First-principles data

Calculations on Ag2Te2Se (space group P-1) with r2SCAN+rVV10 yield an average Bader volume of Ag of 20.8 Å3, an average Bader volume of Te of 31.2 Å3 and an average Bader volume of Se of 25.5 Å3.
Calculations on electrons in Cu2SeSnTe3Zn (space group No. 8) with HSE06+SOC yield a maximum PF/τ at 300 K of 2.9 ×10¹⁰ W/(m K² s), a maximum PF/τ at 600 K of 10 ×10¹⁰ W/(m K² s) and a maximum PF/τ at 900 K of 20 ×10¹⁰ W/(m K² s).
Calculations on BaLa2RuO7 (space group P21/c) with r²SCAN yield a Ru 4d orbital occupancy per atom of 5.4, a VBM-referenced center of mass of the occupied Ru 4d partial DOS of -4.75 eV, an O 2p orbital occupancy per atom of 4.8 and a VBM-referenced center of mass of the occupied O 2p partial DOS of -2.40 eV.
With r²SCAN, we obtain for P2Rh8Y (space group No. 12) an average volume per atom of 14.8 Å3/atom.
Calculations on lanthanum orthoantimonate (space group No. 14) with r²SCAN yield a u_rms(La) along a at 298 K of 0.074 Å, a root mean square displacement (RMSD) of La along the crystallographic b axis at 298 K of 0.096 Å, a √⟨u_c²⟩ of La at 298 K of 0.075 Å, a u_rms(Sb) along a at 298 K of 0.075 Å, a root mean square displacement (RMSD) of Sb along the crystallographic b axis at 298 K of 0.062 Å and a √⟨u_c²⟩ of Sb at 298 K of 0.069 Å.
With PET-OMat-S (machine-learned potential), we obtain for Cu4InSc (space group No. 216) (+2.4% strain along the [001] axis, no transverse cell relaxation) a minimum optical phonon frequency ω_min at the Γ point (imaginary modes negative) of 95.88 cm^-1.
Calculations on the 193Ir Mössbauer spectrum of CrIr5Rh2 (space group No. 139) with r²SCAN yield a ⟨δ⟩ relative to Ir metal of 0.58 mm/s.
Calculations on Pd3Cu2Ga4 (space group C2/m) with r²SCAN yield a stiffness coefficient c44 of 45.1 GPa, a stiffness coefficient c55 of 23.1 GPa, a stiffness coefficient c66 of 43.1 GPa, a stiffness coefficient c15 of -7.1 GPa, a stiffness coefficient c25 of 3.7 GPa and a stiffness coefficient c35 of -4.4 GPa.
Calculations on the monoclinic TaSb2(001)/orthorhombic Bi2SiO5(100) interface with r2SCAN+rVV10 yield a closest atomic contact across the interface of 1.79 Å and an interface dipole of -0.226 eV.
Calculations on CeLi2N2 (space group No. 164) with r²SCAN yield a stiffness coefficient c11 of 240 GPa, a stiffness coefficient c12 of 78.7 GPa, a stiffness coefficient c13 of 64.1 GPa, a stiffness coefficient c33 of 182 GPa, a stiffness coefficient c44 of 64.6 GPa and a stiffness coefficient c14 of -26.1 GPa.
With r²SCAN, we obtain for Cr3Rh13 (space group No. 38) a Fermi-level density of states of 0.94 per eV per atom.
Calculations on CoCs2S2 (space group No. 72) (evaluated at temperature T = 300 K) with r2SCAN+rVV10 yield a median phonon MFP for thermal transport of 15 nm, a κ-weighted median phonon speed of 1.7 km/s and a median relaxation time τ of the heat carriers of 6.8 ps.
Calculations on LiBaB8 (space group P4mm) with r²SCAN yield a B_0 of 146 GPa.
With r²SCAN, we obtain for HfSnTi2 (space group No. 63) an average Bader volume of Hf of 19.4 Å3, an average Bader volume of Ti of 14.4 Å3 and an average Bader volume of Sn of 28.6 Å3.
With r²SCAN, we obtain for α-gadolinium sesquisulfide (evaluated at temperature T = 300 K) a frequency at which the normalised accumulated lattice thermal conductivity for 100 nm crystallites reaches 50% of 62 cm^-1 and a frequency at which the normalised accumulated lattice thermal conductivity for 100 nm crystallites reaches 90% of 135 cm^-1.
Calculations on Cu2HgSnTe4 (space group No. 62) with PBEsol yield an E_form of -0.07 eV atom⁻¹.
With PBEsol, we obtain for zirconium silicate (space group No. 216) an average volume per atom of 23.4 Å3/atom. Measurements on ZrSiO4 (I41/amd) find a volume of 10.86 Å³/atom (diffraction).
With r2SCAN+SOC, we obtain for Ti3Zn2Sn (space group P4/mmm) an average volume per atom of 16.5 Å3/atom.
With r2SCAN+rVV10, we obtain for the (001) surface of Ra3SnSi3Se (space group Cc) (remark: may be polar) a γ_surf of 0.71 J m-2.
With r2SCAN+U, we obtain for B2Cs2O7Pu (space group No. 15) a mean Bader charge on cesium atoms of 0.90 e, a mean Bader charge on plutonium atoms of 2.79 e, a mean Bader charge on boron atoms of 2.41 e and a mean Bader charge on oxygen atoms of -1.34 e.
Calculations on AgBr5Cs6 (space group No. 12) with HSE06 yield a calculated bandgap of 3.11 eV.
Calculations on CoMnSnTi (space group No. 216) (under biaxial strain of +3% in the (001) plane, other dimensions fixed) with HISS (remark: without LO-TO splitting) yield a top zone-centre optical mode of 287 cm^-1.
With r²SCAN, we obtain for Mg6Ni2Rh (space group No. 71) an average Bader volume of Mg of 7.2 Å3, an average Bader volume of Ni of 31.3 Å3 and an average Bader volume of Rh of 46.3 Å3.
With Boltzmann equation in r2SCAN, with O's mass set to 64, we obtain for CoO6Pt3 (space group No. 65) (temperature: 300, mass of: O, mass: 64.0) (remark: without scattering by spins) a directionally averaged κ_L at 300 K from the r2SCAN phonon BTE with one element's mass altered of 16.75 W/m-K, a largest eigenvalue of κ_lat (r2SCAN, phonon BTE, T = 300 K, one element's mass altered) of 22.27 W/m-K, a lowest directional κ_L at 300 K (r2SCAN, phonon BTE, mass of one element altered) of 12.22 W/m-K, a κ_L,max/κ_L,min at 300 K (r²SCAN, BTE, mass of one element modified) of 1.82, a direction-averaged κ_L at 300 K without isotope scattering (r2SCAN phonon BTE, modified atomic mass for one element) of 16.84 W/m-K and a BTE-calculated LTC along the a axis at 300 K using r2SCAN with one element assigned a different mass of 15.74 W/m-K.